First-principles data

| crystal | symmetry | system | method | remark | result | observed |
|---|---|---|---|---|---|---|
| wurtzite MgTe | P6$_3$mc, hexagonal | - | DFT (r2SCAN) | - | density 3.73 g/cm^3; energy above the lowest-energy combination of other phases -526 meV per atom; cohesive energy of the solid 3.05 eV atom⁻¹ | density = 3.86 g/cm³ (hexagonal); MgTe (phase not stated): cohesive energy = 132 kcal/mol (four-coordinate structure) |
| Cl | Cmce | at 2 GPa | optB86b-vdW | without LO-TO splitting | highest Γ-point phonon frequency 450 cm⁻¹ | Cl (Cmce) at ambient pressure: highest zone-centre phonon = 540 cm⁻¹ (15 K, Raman spectroscopy) |
| W$_2$SeTe$_3$ | Pm, monoclinic | isolated sheet, 2 layers | r2SCAN+D3(BJ) | - | mean nearest-neighbour (NN) spacing 2.651 angstrom; distance between the outermost atomic planes 11.02 angstrom; mean interlayer spacing ⟨d⟩ 7.090 angstrom | - |
| Fe6ZnGe6 | P6/mmm | - | DFT (r2SCAN) | - | imaginary part of the dielectric constant due to interband transitions at 3 eV 18; imaginary part of the dielectric constant due to interband transitions at 5 eV 13 | - |
| Pt$_2$PdSe$_6$ | P$\bar{3}$1m, trigonal | P-31m order with 67% unlike pairs | HSE06+D3(BJ) | - | mean density of states in a window of roughly ±0.4 eV centred on E$_F$ 0.194 states/eV per atom | - |
| Pb2AlTaO6 | Fm-3m | at 6 GPa | hybrid DFT (HSE06) | - | minimum optical phonon frequency ω$_{min}$ at the Γ point (imaginary modes negative) 46.76 cm⁻¹ | - |
| SnO$_2$ | Pbca, orthorhombic | (210) slab | DFT (r2SCAN) | - | E$_{surf}$ 1.24 J/m² | - |
| Ti$_3$Ni$_4$Zn | R$\bar{3}$m, rhombohedral | - | DFT (r2SCAN) | - | unscreened Drude plasma energy 3.36 eV; unscreened plasma energy (minimum over polarisation directions) 3.13 eV; lowest-energy plasmon 14.91 eV; solar absorptance α$_s$ (opaque) 45 %; visible light transmittance of a 10 nm film 26 %; hyperbolic bandwidth 0.00 eV | - |
| CuCd$_2$InS$_4$ | I$\bar{4}$2m, tetragonal | p-type carriers | r2SCAN + SOC | The undoped crystal's own electrons and holes change the coefficient by 10 μV/K or more up to 10¹⁸ per cm³ at 600 K and up to 10¹⁹ at 900 K, and the second set's often at heavier doping and lower temperature too. Those values, of which some even have their sign reversed, hang on the gap, and on giving electrons and holes the same relaxation time. r2SCAN usually makes a gap too narrow. HSE06 gives these bands a gap of 1.47 eV | peak thermoelectric power factor per relaxation time at 300 K 16 ×10¹⁰ W/(m K² s); peak thermoelectric power factor per relaxation time at 600 K 38 ×10¹⁰ W/(m K² s); peak thermoelectric power factor per relaxation time at 900 K 48 ×10¹⁰ W/(m K² s) | - |
| Zr$_2$B$_2$N | P$\bar{6}$m2, hexagonal | - | DFT (r2SCAN) | - | atomic volume 11.0 Å^3/atom | - |
| Sr$_2$MgGa$_3$Al$_4$ | P$\bar{4}$m2, tetragonal | - | DFT (r2SCAN) | - | 400–700 nm absorption cross section per volume of a sphere in water in the small-particle limit 9.9 μm²/μm³; 700–1350 nm absorption cross section per volume of a sphere in water in the small-particle limit 4.9 μm²/μm³ | - |
| Cu$_6$GeNbS$_8$ | P6$_3$mc, hexagonal | at 600 K | DFT (r2SCAN) | - | phonon frequency below which 50% of the heat is carried for a grain size of 100 nm 37 cm⁻¹; phonon frequency below which 90% of the heat is carried for a grain size of 100 nm 61 cm⁻¹ | - |
| In$_2$O(PO$_4$) | P$\bar{1}$, triclinic | V$_{O}$, site 2i at 0.26 0.99 0.04 | DD-RSH-CAM | further charges may be stable | transition level (2+/0) above E$_v$ 2.49 eV; transition level (2+/0) below E$_c$ 1.82 eV | - |
| YUO$_4$ | P4/mmm, tetragonal | - | rVV10+U | doubtful | mean density of states in a window of roughly ±0.2 eV centred on E$_F$ 0.125 states/eV per atom; degree of spin polarisation around E$_F$ 100 % | - |
| Im-3m Cr(110) on Fd-3m YRh2(110) | - | - | r2SCAN+rVV10 | - | work per unit area to separate the interface into two free surfaces 3.87 J/m²; shortest distance across the interface 2.32 angstrom; contact potential V$_c$ 0.33 eV | - |
| HgO | I4/mmm, tetragonal | - | hybrid DFT (HSE06) | - | computed band gap with SOC 0.00 eV | HgO (Pnma): band gap = 2.15 eV (300 K) |